First-principles data

| formula | symmetry | system | theory | result | measured |
|---|---|---|---|---|---|
| BeCd₂S₂Se | Imm2 | - | vdW-DF2 | speed of sound (shear waves, polycrystal) 2.224 km s⁻¹; Debye temperature (elastic) 256.0 K | - |
| BiInSe₂ | R3m | - | HSE06+SOC | intrinsic thermopower at 300 K -3 μV/K; intrinsic thermopower at 600 K 22 μV/K; intrinsic thermopower at 900 K 36 μV/K | - |
| LaPdSb | F-43m | - | HSE06 | electron band mass 0.44 m₀ | - |
| Ca₇SiN₆ | Pbcn | - | r²SCAN | electron band mass 0.48 m₀ | - |
| ordered ZnTe₀.₁₂₅Se₀.₈₇₅ | F-43m | at T = 300 K | r²SCAN | frequency ω at which the normalized cumulative κL reaches 50% 41 cm^-1; frequency ω at which the normalized cumulative κL reaches 90% 93 cm^-1 | - |
| Zr₃Al₂O(111) slab | P4₁32 | top layer Al, then Zr₃O and, on the other side, top layer 3 Al, then 3 Zr | r²SCAN | surface energy γ̄ (mean of top and bottom surfaces) 1.86 J/m^2; mean direction-averaged surface stress (tensile positive) 1.2 N/m | - |
| Ti₃Ni₁₂Sn | P4/mmm | - | r²SCAN | plasma frequency ωp 2.09 eV; root-mean-square Fermi velocity 4.24 ×10⁵ m/s; product of resistivity and mean free path 50.2 ×10⁻¹⁶ Ω m²; lowest free-carrier plasma energy 1.59 eV; maximum plasma frequency 2.30 eV; ρλ product along the best axis 39.2 ×10⁻¹⁶ Ω m² | - |
| Fe₃Cr₂Sb(PO₄)₆ | P1 | - | r²SCAN+U | shear modulus μ 48.6 GPa; Young's modulus 130 GPa; Poisson ratio (ν) 0.34; calculated density 3.59 g cm⁻³; incompressibility K 132 GPa; universal anisotropy 0.59 | - |
| ThRhH₄ | P2₁/m | - | HSE06 | theoretical Eg 0.00 eV | - |
| Y₄AgAl₃ | - | (110)-oriented film, t ≈ 10 Å, outermost Al atoms replaced with Cd | HISS | theoretical Eg 0.00 eV | - |
| MoO2 | Pnma | - | r²SCAN | mean atomic volume 10.8 Å3/atom | MoO2 (P21/c): volume 10.83 Å³/atom (diffraction) |
| ZrPdAg | I4mm | - | r²SCAN | elastic constant C11 181 GPa; elastic constant C12 143 GPa; elastic constant C13 101 GPa; elastic constant C33 234 GPa; elastic constant C44 58.3 GPa; elastic constant C66 96.0 GPa | - |
| BaCuSbSe₃ | Pbam | - | r²SCAN+rVV10 | number of 5p electrons per antimony atom in filled states 2.7; number of 4p electrons per selenium atom in filled states 4.9; DOS-weighted average of E − E_VBM over occupied Se 4p states -2.79 eV | - |
| Ca₂Rh₄ZnGa₃ | P-4m2 | - | r²SCAN | shear modulus μ 31.6 GPa; Young's modulus 86.8 GPa; Poisson ratio (ν) 0.37; calculated density 7.08 g cm⁻³; incompressibility K 113 GPa; universal anisotropy 0.26 | - |
| ReBr2Cl2 | C2/m | - | r²SCAN+rVV10 | electron band mass 2.40 m₀ | - |
| ZrTe₃(001)/Cu₃Sn(001) | - | - | r²SCAN+rVV10 | work of separation 0.618 J/m^2; minimum atom–atom distance between film and substrate 2.81 Å; Φ(film) − Φ(substrate) 0.341 eV | - |
| holmium hydride oxide | F-43m | - | r²SCAN | electron DOS effective mass 2.3 m₀; effective density of states in the conduction band at 300 K 8.7e+19 per cm³; energy difference between the first and second conduction bands 2.91 eV; hole effective mass mh* 1.5 m₀; hole density-of-states effective mass 7.7 m₀; 300 K effective density of valence-band states NV 5.4e+20 per cm³ | - |
| ordered NbGa₀.₅Al₀.₅ | P2₁/m | - | r²SCAN | mean atomic volume 16.6 Å3/atom | - |
| ZrMoSb₄ | Cm | - | r²SCAN | DOS at the Fermi level (SOC included) 0.08 per eV per atom | - |
| MgPt₄Zn₂Ge | P4/mmm | - | r²SCAN | spectral position of the reflectivity minimum 400 nm; reflectivity at the dip 45 % | - |
| Na₅Hf₂F₁₃ | C2/m | conduction electrons | r²SCAN+SOC | 600 K Seebeck coefficient when doped to 1e+18 carriers per cubic centimeter -591 μV/K; 600 K Seebeck coefficient when doped to 1e+19 carriers per cubic centimeter -396 μV/K; 600 K Seebeck coefficient when doped to 1e+20 carriers per cubic centimeter -224 μV/K; 600 K Seebeck coefficient when doped to 1e+21 carriers per cubic centimeter -126 μV/K | - |
| TiCuGe | Pnma | - | r²SCAN | unscreened free-electron (Drude) plasma energy 2.53 eV; minimum unscreened ħω_p over polarizations 2.19 eV; lowest plasmon frequency 18.06 eV; αs (opaque sample) 48 %; visible light transmittance of a 10 nm film 26 %; hyperbolic window width 0.00 eV | - |
| Ta5Cr | C2/m | - | PET-OMat-S (machine-learned potential) | lowest zone-center optical phonon frequency (negative if imaginary) 88.88 cm^-1 | - |
| Sr₆Nb₄O₁₅ | C2/c | - | r²SCAN | mean atomic volume 13.8 Å3/atom | - |
| Sr₂AuZn₄Al₃ | P-4m2 | - | r²SCAN | ρλ product along the least favorable axis 19.7 ×10⁻¹⁶ Ω m² | - |
| ZrPtGa₅ | P4/mmm | - | r²SCAN | number of 4p electrons per gallium atom in filled states 2.0; barycentre of the filled part of the Ga 4p band referenced to the Fermi energy -4.36 eV | - |
| Sc₀.₆₅In₀.₃₅TaO₄ | P2/c | random solid solution | HSE06 | theoretical energy gap including spin-orbit interaction 5.57 eV; theoretical Eg^dir 5.80 eV; theoretical band gap bowing parameter 0.92 eV | - |
| Li₂FeGeO₄ | Pmn2₁ | - | r²SCAN+U | largest magnetic moment from the spin density integrated over an atomic sphere 3.33 Bohr magnetons; energy difference E_non-AM − EAM between the most stable non-altermagnetic and altermagnetic orders -3.6 meV per magnetic atom | - |
| Ba4OCl6 | P63mc | - | r²SCAN | magnetic moment 0.00 Bohr magnetons per atom | - |
| lithium aluminum diselenide | Pna2₁ | - | r²SCAN | mean atomic volume 23.3 Å3/atom | - |
| Ba3YPd2O9 | P-3m1 | - | r²SCAN | ρλ product along the least favorable axis 53.6 ×10⁻¹⁶ Ω m²; spin polarization of the current -100 % | - |
| FeTh2S5 | C2/c | - | r²SCAN shifted to the HSE06 gap | long-wavelength index of refraction 2.67; electronic part of the relative permittivity (εel) 7.12; optical constant n at 589 nm 2.83; birefringence Δn at long wavelengths 0.081; birefringence at 589 nm 0.109; threshold energy for direct absorption of 1 per micrometer 2.61 eV | - |